Calculated properties

lithium tantalum oxide (LiTa$_{5}$O$_{13}$) (Pc); r²SCAN; V/N 12 A^3/atom
thallium mercury fluoride (Tl$_{4}$HgF$_{4}$) (I4/m); r2SCAN+rVV10; V/N 22 A^3/atom
C12H6O2S2 (P21/c); r2SCAN+rVV10; V/N 11 A^3/atom; vs measured: volume = 11.26 Å³/atom (95 K, diffraction)
Mg$_{2}$SnHg$_{3}$Se$_{3}$Te$_{3}$ (Cm); HSE; V/N 32 A^3/atom
LaRh$_{6}$GeAs$_{3}$ (P$\bar{6}$m2); r²SCAN; V/N 16 A^3/atom
Hf$_{4}$MgC$_{2}$As (P$\bar{6}$m2), +0.8% [0001] uniaxial strain; GGA-PBEsol; V/N 17 A^3/atom
intermetallic ZrPd$_{2}$Pt$_{5}$ (Fmmm); r²SCAN; V/N 16 A^3/atom
B4 magnesium monosulfide; r2SCAN+rVV10; V/N 22 A^3/atom; vs measured: MgS (Fm-3m): volume = 17.61 Å³/atom (diffraction)